Zn5Au3Sr2 [P-4m2, No. 115]; DFT (r2SCAN); volume per atom 21.0 A^3/atom
Pt2B [Pnnm, No. 58]; PET-OMat-S (machine-learned potential); volume per atom 13.3 A^3/atom
CoWTaTi [F-43m, No. 216]; EAM (force field); volume per atom 15.9 A^3/atom
Ti4Sc4Si3Ge [I4mm, No. 107]; DFT-PBEsol; volume per atom 17.7 A^3/atom
C15H13N3O2 [P-1, No. 2]; r2SCAN+rVV10; volume per atom 9.2 A^3/atom
Ga2Ir3Sr [P6/mmm, No. 191]; PET-OMat-S (machine-learned potential); volume per atom 18.1 A^3/atom
Ba4Mn3PoP8O32 [P-1, No. 2]; r2SCAN+U; volume per atom 13.7 A^3/atom
MoWSTeSe2 [Cm, No. 8]; PET-OMat-S+D3(BJ) (machine-learned potential); volume per atom 20.7 A^3/atom
Pb4Si3C [P3m1]; DFT (r2SCAN); volume per atom 27.1 A^3/atom
Lu2S3 [R-3c]; DFT (r2SCAN); volume per atom 23.7 A^3/atom
Pa2ThO7 [R-3m, No. 166]; DFT (r2SCAN); volume per atom 13.9 A^3/atom
P2O5 [P4122]; DFT (r2SCAN); volume per atom 11.8 A^3/atom [experiment: P2O5 (Pnma): volume 11.50 Å³/atom (233 K, diffraction)]
PtIr2Mo2B5 [Imm2, No. 44]; DFT (r2SCAN); volume per atom 10.7 A^3/atom
GaBi3S6 [Cmc21, No. 36]; r2SCAN+rVV10; volume per atom 24.4 A^3/atom
Ga2In2NAs3 [Cm, No. 8]; r2SCAN+D4; volume per atom 21.7 A^3/atom
ZrIrP [P21/m]; DFT (r2SCAN); volume per atom 15.4 A^3/atom